Computed values

crystal; symmetry; theory; cell volume per atom [Å³ per atom]; experiment
Ag2Nb4O11; R3c; DFT (r2SCAN); 12.2; Ag2Nb4O11 (Cc): volume = 12.12 Å³/atom (diffraction)
Li2SrAg2; P4/mmm; DFT (r2SCAN); 23.3; -